Within linear response in PBEsol, LiSe₄Sn₃ (I4/mmm, no. 139) is found to have a λ of 0.88.
melilite-type MnO₇Si₂Sr₂ (temperature: 300 K) was studied in r²SCAN+U, where its κL along a in a single 100 nm grain equals 1.4 W/mK, its κL along b in a single 100 nm grain equals 1.4 W/mK and its κL along c in a single 100 nm grain equals 1.2 W/mK.
AsCrTi (P6̄2m, no. 189) was studied in r2SCAN (remark: metallic, and in good metals electrons carry most of the heat), where its B/G equals 1.59, its longitudinal speed of sound equals 5.78 km/s, its vt equals 3.38 km/s, its vm equals 3.74 km/s, its Debye temperature TD equals 453 K and its minimum lattice thermal conductivity equals 1.1 W/mK.
Within r²SCAN+rVV10 shifted to the HSE06 gap, C₇H₆FNO (P2₁/c, no. 14) is found to have a lowest photon energy with direct absorption coefficient α_dir ≥ 1 μm⁻¹ of 4.78 eV, a calculated absorption threshold measured from the band-gap energy of 0.07 eV, a lowest photon energy with direct absorption coefficient α_dir ≥ 10 μm⁻¹ of 4.90 eV, a direct absorption coefficient at 589 nm of 0.00 per μm and a maximum theoretical PV efficiency for a 0.5-micrometer-thick absorber (direct absorption only) of 0.0 %.
Within r2SCAN, CoLa₆Rh₂ (P2₁/c, no. 14) is found to have a net magnetic moment μ of 0.04 μB per atom.
A Cl_O center in CaO₈Te₃ (C2/c, no. 15) (8f lattice site located at 0.1, 0.24, 0.12) was studied in r²SCAN with HSE06 band edges, where its zero-phonon line energy E_ZPL for capture of a hole by the defect with charge -1 equals 2.27 eV, its Franck–Condon shift for hole capture at charge -1 equals 1.06 eV, its average phonon energy for hole capture in charge state -1 equals 54 meV, its lower limit of the Huang-Rhys parameter for hole capture at q = -1 equals 19.5, its classical hole capture barrier (q = -1) equals 0.34 eV and its vertical emission energy for radiative hole capture by the -1 state equals 1.21 eV.
Mg₃Pt₄Sc (Pmma, no. 51) was studied in r2SCAN, where its volume per atom equals 16.1 Å^3/atom.
A Co_Hf center in perovskite HfS₃Sr was studied in r²SCAN with HSE06 band edges, where its emission FWHM at 300 K for electron capture in charge state -1 equals 0.37 eV.
Within PBEsol, GeLuO₇RbTe (Ima2, no. 46) is found to have a B0 of 148 GPa.
Within r2SCAN, HfO₉Se₃ (Cc, no. 9) is found to have a stiffness coefficient c46 of 5.6 GPa.
Within r²SCAN shifted to the HSE06 gap, Gd₃InO₆ (Cmc2₁, no. 36) is found to have a lowest photon energy with direct absorption coefficient α_dir ≥ 1 μm⁻¹ of 4.25 eV, a calculated absorption threshold measured from the band-gap energy of 0.24 eV, a lowest photon energy with direct absorption coefficient α_dir ≥ 10 μm⁻¹ of 4.88 eV, a direct absorption coefficient at 589 nm of 0.00 per μm and a maximum theoretical PV efficiency for a 0.5-micrometer-thick absorber (direct absorption only) of 0.0 %.
Within HSE06 + SOC, hole transport in C₆H₅O₃PSn (Cc, no. 9) (remark: The holes are so heavy that they may hop rather than move in bands, which the calculation assumes) is found to have a (S²σ/τ)_max at T = 300 K of 6.3 ×10¹⁰ W/(m K² s), a (S²σ/τ)_max at T = 600 K of 8.4 ×10¹⁰ W/(m K² s) and a (S²σ/τ)_max at T = 900 K of 8.7 ×10¹⁰ W/(m K² s).
NaLiCd2Al2F12 (I41/acd) was studied in a hybrid's calculation of manganese's light (HSE06 ΔSCF on r²SCAN+U's structure, scaled to measurement), where its Mn²⁺ emission energy equals 2.41 eV.
Within MACE-MPA-0 (machine-learned potential), Cd₄Se₅Sn (I4/mmm, no. 139) is found to have a volume per atom of 24.4 Å^3/atom.
Within r²SCAN shifted to the HSE06 gap + SOC, Cs₂F₆Po (P3̄m1, no. 164) is found to have a lowest photon energy with direct absorption coefficient α_dir ≥ 1 μm⁻¹ of 4.99 eV, a calculated absorption threshold measured from the band-gap energy of 0.07 eV, a lowest photon energy with direct absorption coefficient α_dir ≥ 10 μm⁻¹ of 4.99 eV, a direct absorption coefficient at 589 nm of 0.00 per μm and a maximum theoretical PV efficiency for a 0.5-micrometer-thick absorber (direct absorption only) of 0.0 %.
Within r²SCAN+U+rVV10, C₇H₉CoNO₇ (P1̄, no. 2) is found to have a shear modulus μ of 19.5 GPa, a Young modulus of 50.3 GPa, a Poisson's ratio (μ) of 0.29, a crystal density of 2.12 g/cm3, a bulk modulus of elasticity of 35.3 GPa and an A^U of 2.3.